{"formula": "Mg₃₀ZnFeO₃₂", "sg": "P4/mmm", "xc": "r2SCAN+U", "mean atomic volume [Å3/atom]": 9.3}
{"formula": "Ba₂CuHgO₄", "sg": "P4/mmm", "xc": "r2SCAN+U", "mean atomic volume [Å3/atom]": 18.3}
{"formula": "Ir5InAl4", "sg": "P4/mmm", "xc": "PET-MAD-S 1.6 (machine-learned potential)", "mean atomic volume [Å3/atom]": 14.2}
{"formula": "LaBrCl", "sg": "Cmcm", "xc": "r2SCAN+rVV10", "mean atomic volume [Å3/atom]": 27.4}
{"formula": "Ta₂VFe₂Co", "sg": "C2/m", "xc": "PET-OMat-S (machine-learned potential)", "mean atomic volume [Å3/atom]": 13.3}
{"formula": "VW₃CN₃", "sg": "P3m1", "xc": "hybrid DFT (HSE06)", "mean atomic volume [Å3/atom]": 9.7}
{"formula": "Zr₂As", "sg": "I4/mmm", "xc": "DFT (PBEsol)", "mean atomic volume [Å3/atom]": 19.1}
{"formula": "La₄Co₃CrO₁₂", "sg": "P1̄", "xc": "r2SCAN+U", "mean atomic volume [Å3/atom]": 11.3}
{"formula": "SrHfTe3", "sg": "C2/m", "xc": "r2SCAN+rVV10", "mean atomic volume [Å3/atom]": 36.4}
{"formula": "CsNaSe", "sg": "P4/nmm", "xc": "r2SCAN+rVV10", "mean atomic volume [Å3/atom]": 32.8, "lab value": "volume 33.56 Å³/atom (diffraction)"}
{"formula": "HfAsH", "sg": "P6̄m2", "xc": "DFT (r2SCAN)", "mean atomic volume [Å3/atom]": 13.5}
{"formula": "half-Heusler DyPtSb", "xc": "CHGNet 0.3.0 (machine-learned potential)", "mean atomic volume [Å3/atom]": 24.1}
{"formula": "MnPd", "sg": "P4/mmm", "xc": "DFT (r2SCAN)", "mean atomic volume [Å3/atom]": 14.9, "lab value": "volume 14.84 Å³/atom (diffraction)"}
{"formula": "Cs₄AuH₂Cl", "sg": "P2/m", "xc": "r2SCAN+rVV10", "mean atomic volume [Å3/atom]": 37.0}
{"formula": "CaMnRhP2", "sg": "I-4m2", "case": "-0.5% uniaxial strain along [100]", "xc": "MACE-MPA-0 (machine-learned potential)", "mean atomic volume [Å3/atom]": 15.6}
{"formula": "LiMnBr₄", "sg": "P1̄", "xc": "r2SCAN+U+rVV10", "mean atomic volume [Å3/atom]": 25.4}